Calculated properties

HSE06 run on cubic NiTi7 (Im-3m) finished: computed band-gap energy = 0.00 eV
r2SCAN run on tetragonal Mg2Sc (I4/mmm) finished: computed band-gap energy = 0.00 eV
optPBE-vdW run on BaSr3Cd4Bi4S2 (Amm2), at 6 GPa finished: computed band-gap energy = 0.00 eV
HSE06 run on half-Heusler ZnLiAs finished: computed band-gap energy = 1.64 eV [experiment: band gap 1.51 eV (300 K, optical absorption edge)]
HSEsol run on trigonal W2Pb2S3Se5 (P3m1) finished: computed band-gap energy = 0.00 eV
HSE06 run on monoclinic AuRaO2 (C2/m) finished: computed band-gap energy = 2.43 eV
HSE06 run on rhombohedral ordered Ba0.5Sr0.5Zn (R3m) finished: computed band-gap energy = 0.00 eV
mTASK run on rhombohedral InS (R-3m), shear strain of +1.5% between the [11-20] and [0001] directions finished: computed band-gap energy = 2.31 eV [experiment: unstrained InS (Pnnm): band gap 1.9 eV (single crystal, 300 K, optical measurements)]